Simulation summary

Q: What does HSE03 give for Ag1 F6 Fr2 Ga1 (Fm-3m)?
A: The V/N is 18.2 Å^3/atom.

Q: What does r²SCAN+D3(BJ) give for rocksalt ZnO (Fm-3m)?
A: The V/N is 9.6 Å^3/atom.
Measurements on ZnO (P63mc) find a volume of 11.90 Å³/atom (293 K, diffraction).

Q: What does PBEsol give for I3 Rb1 Zn1 (C2/m)?
A: The V/N is 40.6 Å^3/atom.

Task: estimate the r²SCAN+D3(BJ) result for SiBr4 (I-42m) (at 4 GPa).
Answer: V/N 26.5 Å^3/atom
Measurements on SiBr4 (P21/c) at ambient pressure find a volume of 33.91 Å³/atom (147 K, diffraction).